Simulation summary

Compound & Space group & System & lab value & Theory & Result \\
\hline
At₂Br & No. 5 & nanosheet, 3L & - & rVV10 & cleavage energy 0.32 J/m2 \\
K₂UO₄ & No. 65 & - & - & r2SCAN+D3(BJ) & min. optical phonon freq. at Γ (imag. as negative) 66.75 1/cm; relative permittivity εr (electronic contribution, averaged over directions) 2.811; directionally averaged long-wavelength refractive index 1.677 \\
MgAl₂GeN₄ & No. 121 & - & - & LDA & electron effective mass 0.57 mₑ \\
LiGeBr3 & R3c & - & - & r2SCAN+rVV10 & electron DOS mass mde 4.7 mₑ; effective DOS Nc (T = 300 K) 2.5e+20 cm⁻³; energy separation to the next conduction band 0.00 eV; hole effective mass mh* 0.77 mₑ; m*_DOS,h 0.74 mₑ; effective valence band density of states (300 K) 1.6e+19 cm⁻³ \\
Sm₂Ti₂O₅S₂ & No. 139 & - & - & rev-vdW-DF2 & formation enthalpy -3.06 eV per atom \\
Cs₂Ba₃(P₂O₇)₂ & No. 19 & - & a = 9.017, b = 9.606, c = 18.689 Å (296 K, diffraction, on the paper's own axes) & r2SCAN+rVV10 & unit-cell parameter a 8.981 Å; b 9.513 Å; lattice constant c 18.692 Å \\
YInSe₃ & No. 160 & - & - & r2SCAN+rVV10 & splitting of the top two valence bands 0.00 eV \\
In₀.₅Al₀.₁₈₇₅Ga₀.₃₁₂₅P₀.₈₇₅Sb₀.₁₂₅/Al₀.₈₁₂₅Ga₀.₁₈₇₅P₀.₇₅Sb₀.₂₅ grown on GaAs(001) & - & - & - & HSE06 with spin–orbit coupling & band offset CBM(Al₀.₈₁₂₅Ga₀.₁₈₇₅P₀.₇₅Sb₀.₂₅) − CBM(In₀.₅Al₀.₁₈₇₅Ga₀.₃₁₂₅P₀.₈₇₅Sb₀.₁₂₅) -0.186 eV; band offset VBM(In₀.₅Al₀.₁₈₇₅Ga₀.₃₁₂₅P₀.₈₇₅Sb₀.₁₂₅) − VBM(Al₀.₈₁₂₅Ga₀.₁₈₇₅P₀.₇₅Sb₀.₂₅) 0.0845 eV; calculated bandgap of In₀.₅Al₀.₁₈₇₅Ga₀.₃₁₂₅P₀.₈₇₅Sb₀.₁₂₅ 1.63 eV; calculated bandgap of Al₀.₈₁₂₅Ga₀.₁₈₇₅P₀.₇₅Sb₀.₂₅ 1.53 eV \\